CaMn$_{2}$SnO$_{6}$ (#146) was studied in DFT-HSE06, where its calculated minimum vertical gap between the valence and conduction bands equals 1.88 eV and its calculated band gap with SOC equals 1.64 eV.

Within DFT-HSE06, an oxygen interstitial ($\mathrm{O_{i}}$) in tungstic oxide (#14) (remark: further charges may be stable) is found to have a (2+/0) transition level above the valence band of 1.53 eV, a (2+/0) transition level below the conduction band of 1.54 eV, a (0/1-) acceptor level above the valence band of 2.58 eV, a (0/1-) acceptor level below the conduction band of 0.50 eV, a (1-/2-) double acceptor level above the valence band of 2.64 eV and a (1-/2-) double acceptor level below the conduction band of 0.43 eV.

Within r²SCAN+rVV10, bismuth tellurium chloride (#186) (at 600 K) is found to have a median speed of the phonons responsible for heat conduction along the easiest heat-flow direction of 1.2 km s⁻¹ and a median phonon scattering time for heat-carrying modes in the direction of best heat conduction of 7.8 ps.

Zr$_{8}$Ge$_{8}$Sb$_{2}$AsTe$_{5}$ (#35) was studied in DFT-r2SCAN, where its modulus of rigidity (G) equals 65 GPa and its Young modulus equals 160 GPa.

CaCuSn$_{2}$ (#63) was studied in DFT-r2SCAN, where its Cu NQCC (absolute value) equals 8.02 MHz and its highest pure quadrupole resonance frequency of copper equals 4.06 MHz.

RbKBr2 (R-3m) was studied in r²SCAN+rVV10, where its energy spacing of the two uppermost valence bands equals 0.00 eV.

Within DFT-HSE06, TbPdC2 (Amm2) (on the lattice of TbNiC2) is found to have a calculated electronic band gap of 0.00 eV.

YGaCO (#166) was studied in HSE12, where its compression modulus equals 164 GPa.

KCuO2 (Cmcm) (temperature: 300) was studied in r²SCAN+U, where its largest principal value of the r2SCAN+U BTE lattice thermal conductivity tensor at 300 K equals 13.18 W m⁻¹ K⁻¹, its average lattice thermal conductivity of the isotopically pure crystal at 300 K (BTE, r2SCAN+U) equals 6.28 W m⁻¹ K⁻¹, its Γ$_{4ph}$/Γ$_{total}$ of heat-carrying phonons at 300 K (r2SCAN+U, BTE) equals 15.3 %, its phonon mean free path at 50% cumulative lattice thermal conductivity at 300 K (BTE, r2SCAN+U) equals 8.3 nm, its r2SCAN+U phonon thermal conductivity in the a direction at 300 K from Boltzmann transport theory equals 2.11 W m⁻¹ K⁻¹ and its b-axis lattice thermal conductivity κ$_{l}$ at T = 300 K from Boltzmann transport theory at the r²SCAN+U level equals 3.28 W m⁻¹ K⁻¹.

Within isotropic Eliashberg theory in PBEsol, PaSn4 (P4/mmm) is found to have a T$_{c}$ (isotropic Migdal–Eliashberg) of 0.0 K.

Within r²SCAN+rVV10, the (10$\bar{1}$1) facet of LuBeGe (#187) is found to have a surface energy γ of 1.71 J/m².

In the lab, As2O3 (P21/c) shows a bulk modulus of 15.4 GPa (fitted together with its high-pressure forms, by compression). Within r²SCAN+rVV10, diarsenic trioxide (#5) is found to have a compression modulus of 19 GPa.